Computed values

compound  symmetry  system  measured  theory  remark  result
magnesium titanium indium nitride (MgTi4InN2)  P-6m2  -  -  PBEsol  -  density of states within about 0.2 eV of the Fermi energy 0.562 states/eV per atom; isotropic shear modulus μ (Hill approximation) 85.32 GPa; Young's modulus (Voigt–Reuss–Hill average) 209.2 GPa; elastic stiffness constant C11 251.4 GPa; elastic stiffness constant C12 66.69 GPa; elastic stiffness constant C13 69.32 GPa
CaCoIrSi2  I-4m2  -  -  HSE06  -  calculated E_gap 0.00 eV
Sc8AsP3Te3  R-3m  -  -  r2SCAN  -  ρλ figure of merit along the worst transport axis 71.7 ×10⁻¹⁶ Ω m²
calcium actinium oxide (CaAc2O4)  I4/mmm  -  -  PBEsol  without LO-TO splitting  highest optical phonon frequency at Γ 642 cm^-1
Lu  R-3m  -  -  r2SCAN  -  total magnetic moment per atom 0.00 μB/atom
zinc tantalum oxide (ZnTa2O6)  Pbcn  Ti dopant on a Ta site (Ti_Ta), 4c position, (x, y, z) = (0, 0.78, 0.25), growth chemical potentials minimizing the defect's E_form  -  r2SCAN with HSE06 band edges  further charges may be stable  energy of defect formation with the Fermi level at the gap centre 0.26 eV
W6B4C  Pbam  -  -  r2SCAN  -  400–700 nm absorption cross section per volume of a sphere in water in the small-particle limit 10 μm²/μm³; 700–1350 nm absorption cross section per volume of a sphere in water in the small-particle limit 3.0 μm²/μm³
Sn3SiC  Ima2  4 GPa  -  r2SCAN  -  atomic volume 19.7 Å^3/atom
tetragonal BaCu2O2(001) on top of cubic BeS(110)  -  -  -  r2SCAN+rVV10  -  ideal work of separation (W_sep) 1.09 J/m²; d_min (film–substrate) 1.50 angstrom; interface dipole -1.98 eV
C18H16N2  P-1  -  -  r2SCAN+rVV10  -  K0 14 GPa
Ta-Nb-W-Mo compound TaNbW2Mo8  P-1  ε_biax = -1.2% in the (100) plane  -  HSE06  -  calculated E_gap 0.00 eV
Cu2AgPS4  I-42m  -  -  r2SCAN  -  C11 105 GPa; C12 70.9 GPa; C13 65.9 GPa; C33 93.3 GPa; C44 30.8 GPa; C66 40.9 GPa
lanthanum tungsten boride (LaWB4)  P6/mmm  (0001) surface  -  r2SCAN  -  specific surface energy 1.38 J/m²
AlInPAs  P3m1  -  -  LDA  -  calculated E_gap 0.80 eV
cadmium zinc telluride (Cd3Zn2Te5)  I-4m2  -  Zn0.40Cd0.60Te (alloy, F-43m): band gap = 1.84 eV (film, 4.5 K, exciton photoluminescence plus binding energy)  HSE06  -  calculated Eg^dir 1.709 eV
Ti-Ta-Bi compound TiTa2Bi  P4/nmm  -  -  r2SCAN  -  K0 57 GPa